Formula	Space group	Case	Functional	Remark	Result	experiment
YMoRu	Imma, orthorhombic	-	DFT-r2SCAN	-	real part of the dielectric constant at a wavelength of 633 nm -7.2; imaginary part of the dielectric constant at a wavelength of 633 nm 36	-
BeZn2S3	P3m1	-	SevenNet-l3i5 (machine-learned potential)	-	lowest Γ-point phonon frequency excluding acoustic modes (imaginary reported as negative) 68.53 1/cm	-
Ga3AlN4	Amm2	-1.5% uniaxial strain along [001]	PET-OMat-S (machine-learned potential)	-	V/N 11.4 Å³/atom	-
Ga2GeSe4	Cccm	-	DFT-r2SCAN	-	me* along c 0.33 m_e; effective electron mass in the b direction 0.38 m_e; electron effective mass me* along the a direction 0.50 m_e	-
WPd4Cu	Pmmm, orthorhombic	-	DFT-r2SCAN	-	density of electronic states at εF 0.52 per eV per atom	-
Tb2SnS5	Pbam	holes	DFT-HSE06	-	thermoelectric power at 900 K and a carrier density of 1e+18 cm⁻³ 272 μV/K; thermoelectric power at 900 K and a carrier density of 1e+19 cm⁻³ 520 μV/K; thermoelectric power at 900 K and a carrier density of 1e+20 cm⁻³ 332 μV/K; thermoelectric power at 900 K and a carrier density of 1e+21 cm⁻³ 153 μV/K	-
LaAgO2	P6_3/mmc, hexagonal	calculated at 600 K	DFT-r2SCAN	-	frequency below which phonons contribute 50% of κL 42 1/cm; frequency below which phonons contribute 90% of κL 137 1/cm	-
Mg2SiO4	Fd-3m, cubic	conduction-band electrons	HSE06+SOC	-	thermoelectric power at 300 K and a carrier density of 1e+18 cm⁻³ -375 μV/K; thermoelectric power at 300 K and a carrier density of 1e+19 cm⁻³ -187 μV/K; thermoelectric power at 300 K and a carrier density of 1e+20 cm⁻³ -55 μV/K	-
SrPtSb	P-6m2	-	r2SCAN+rVV10	-	ρ 8.44 g/cc; decomposition energy (negative if stable) 6 meV per atom; cohesive energy 4.68 eV/atom; total DOS at the Fermi energy 0.45 per eV per atom	-
AgHfPO5	C2/c, monoclinic	-	evGW@r2SCAN	-	theoretical bandgap energy 5.84 eV	-
CuAlSiSe4	I-4, tetragonal	calculated at 300 K	DFT-r2SCAN	-	50% thermal conductivity accumulation frequency at 100 nm grain size 47 1/cm; 90% thermal conductivity accumulation frequency at 100 nm grain size 97 1/cm	-
Hf3Pt	Cmcm, orthorhombic	-	DFT-PBEsol	-	formation enthalpy -0.54 eV/atom	-
Ba2CdBiSb	Cmc21	-	r2SCAN+rVV10	-	average Bader charge of Ba 1.28 e; average Bader charge of Cd 0.10 e; average Bader charge of Bi -1.33 e; average Bader charge of Sb -1.34 e	-
Fr2Mn2BrCl5	Amm2, orthorhombic	uniaxial strain ε = +1.6% along [100]	DFT-HSE06	not the ground state	lowest Γ-point phonon frequency excluding acoustic modes (imaginary reported as negative) 16.58 1/cm	-
alpha-CsSO2F	-	-	r2SCAN shifted to the HSE06 gap	-	refractive index n (λ → ∞) 1.56; high-frequency dielectric constant ε∞ 2.44; RI at 589 nm 1.58; zero-frequency electronic birefringence Δn(0) 0.084; birefringence value (Δn) at λ = 589 nm 0.088; Vd 55	-
BaMoON2	C222_1, orthorhombic	conduction-band electrons	HSE06+SOC	-	thermoelectric power at 900 K and a carrier density of 1e+18 cm⁻³ -657 μV/K; thermoelectric power at 900 K and a carrier density of 1e+19 cm⁻³ -459 μV/K; thermoelectric power at 900 K and a carrier density of 1e+20 cm⁻³ -266 μV/K; thermoelectric power at 900 K and a carrier density of 1e+21 cm⁻³ -112 μV/K	-
C16H17BrClNO2	P-1, triclinic	-	r2SCAN+rVV10	-	size of the Br NMR quadrupolar coupling CQ 535 MHz; highest-frequency Br NQR line 268 MHz; Vzz at the Cl nucleus 35.3 ×10²¹ V/m²; electric field gradient asymmetry η at the chlorine nucleus 0.06; size of the Cl NMR quadrupolar coupling CQ 69.6 MHz; highest-frequency Cl NQR line 34.8 MHz	-
MnRhTaO6	P4_2nm, tetragonal	-	DFT-HSE06	-	theoretical bandgap energy 2.15 eV	-
SiC (110) (F-43m) deposited on tetragonal Si3Ge (112) [diamond structure (110)]	-	-	r2SCAN+rVV10 with HSE06 band edges	-	band offset VBM(film) − VBM(substrate) -1.74 eV; band offset CBM(film) − CBM(substrate) -0.34 eV	-
TaTi2S5Se	P3m1, trigonal	-	BEEF-vdW	doubtful: it relaxed to a cell whose proportions differ from the given one's by over 8%	N(E) within ~0.2 eV of EF 0.422 states/eV per atom	-
Y2Sc2BiP	I4mm, tetragonal	-	DFT-r2SCAN	-	yttrium 4d occupation number per atom 2.2; centroid of the occupied Y 4d PDOS (EF = 0) -1.87 eV; scandium 3d occupation number per atom 1.9; centroid of the occupied Sc 3d PDOS (EF = 0) -1.44 eV; bismuth 6s occupation number per atom 1.6; centroid of the occupied Bi 6s PDOS (EF = 0) -11.58 eV	-
SrGa4Se7	Pmn2_1, orthorhombic	-	r2SCAN+rVV10	-	κL along the highest-κ direction at 300 K (r2SCAN, BTE) 1.21 W/mK	-
CdI2-type ZrSe2	-	-	HSE12	-	theoretical bandgap energy 1.21 eV	band gap 1.18 eV
Pb2ZrTiO6	R3m, rhombohedral	point defect Sb_Ti, at the chemical potential limit most favorable to the defect	r2SCAN with HSE06 band edges	-	E_form at the VBM (q = +1) -2.30 eV	-
TaAs	Immm	-	SevenNet-l3i5 (machine-learned potential)	-	V/N 17.7 Å³/atom	-
Sc4O4SeS2	Amm2, orthorhombic	(113) slab	DFT-r2SCAN	-	γ_surf 0.87 J m-2	-
In2AsP (001)/YIn3 interface	-	-	DFT-r2SCAN	-	interfacial energy per unit area (γ_int) 0.06 J m-2	-
Na4Y3TiS8	R-3m	-	DFT-r2SCAN	-	conduction-band effective mass parallel to the ab plane 3.2 m_e; me* along c 2.8 m_e	-
NaInTe2	I4/mcm, tetragonal	-	r2SCAN+rVV10 shifted to the HSE06 gap	-	ordinary index no at 589 nm (E ⊥ c) 3.24; refractive index for 589 nm light polarised parallel to the c-axis 3.63	-
Sc2Ni3Ge	R-3m, rhombohedral	-	DFT-r2SCAN	-	germanium 4p occupation number per atom 3.3; centroid of the occupied Ge 4p PDOS (EF = 0) -4.10 eV	-
BiCd4O(BO3)3	Cm, monoclinic	-	DFT-r2SCAN	-	E(VB) − E(VB−1) 0.46 eV	-
Tb3CuSnSe7	P6_3, hexagonal	-	DFT-r2SCAN	-	shortest Cu–Se bond length 2.34 Å; shortest Sn–Se bond length 2.52 Å; shortest Tb–Se bond length 2.85 Å	-